First-principles data

Ni3Co3Te2O16 (Cm) by r²SCAN+U → theoretical density 5.82 g/cm3
NASICON-type BaO₂₄P₆Zr₄ by r²SCAN → atomic volume 15.0 Å3/atom [measured: volume = 14.77 Å³/atom (diffraction)]
full-Heusler AlCo₂Fe by r²SCAN → maximum local magnetic moment 2.93 μ_B, net magnetization 1.29 T, magnitude of the spin polarisation of the Fermi-level density of states 66 %, energetic preference for ferromagnetism over the lowest-lying alternative ordering 176 meV per magnetic atom [measured: saturation magnetisation = 1.23 T (bulk); CoFe0.5Al0.5 (Pm-3m): ordered moment = 2.68 μB (film, 10 nm, for Fe, 300 K, XMCD sum rules)]
Br₂La (R3m), (0001) in-plane biaxial strain of +1.2% by r²SCAN+D4 → atomic volume 34.7 Å3/atom [measured: unstrained Br2La (P63/mmc): volume = 33.71 Å³/atom (diffraction)]